Calculated properties

Mn2YPN (Cmcm) was studied in r²SCAN, where its calculated band-gap energy equals 0.00 eV.
Within HSE, Y$_6$BiSb$_2$As$_3$ (No. 12) is found to have a calculated band-gap energy of 0.00 eV.
Within r²SCAN, Mg$_2$NiCu (No. 123) is found to have a calculated band-gap energy of 0.00 eV.
Within GGA-PBEsol, SrCaAg$_2$F$_8$ (No. 97) (remark: doubtful: a missing or small moment may come from starting with too little spin, or none) is found to have a calculated band-gap energy of 0.00 eV.
Within HSE, Ba$_2$Pd$_3$ (No. 71) (using the Sr$_2$Pd$_3$ cell parameters) is found to have a calculated band-gap energy of 0.00 eV.
Within HSE, Hf$_2$Ti$_3$VIn$_2$C$_2$ (No. 69) is found to have a calculated band-gap energy of 0.00 eV.
Within optB88-vdW, CdI2-type silicon disulfide is found to have a calculated band-gap energy of 1.38 eV.
Within r²SCAN, Ba$_4$TiTa$_3$O$_{12}$ (No. 229) is found to have a calculated band-gap energy of 0.00 eV.
Within WC, TaRuGe (No. 62) is found to have a calculated band-gap energy of 0.00 eV.
Sr7CaCo2Fe6O24 (Amm2) was studied in HSE, where its calculated band-gap energy equals 0.00 eV.
Within HSE, GeNb$_2$O$_6$ (No. 15) is found to have a calculated band-gap energy of 2.72 eV.
SrCu$_2$SiS$_4$ (No. 121) was studied in HSE, where its calculated band-gap energy equals 2.55 eV. Measurements on SrCu2SiS4 (P3121) find a band gap of 3.04 eV (powder, 295 K, diffuse reflectance).
Within r²SCAN, Sr2AlTiS5 (Cmc21) is found to have a calculated band-gap energy of 0.68 eV.
Ti$_2$SiGe (No. 65) was studied in r²SCAN+rVV10, where its calculated band-gap energy equals 0.00 eV.
tungsten dioxide (WO$_2$) (No. 160) was studied in rVV10, where its calculated band-gap energy equals 0.95 eV.
Ga3PAsSb (Imm2) was studied in HSE, where its calculated band-gap energy equals 1.11 eV.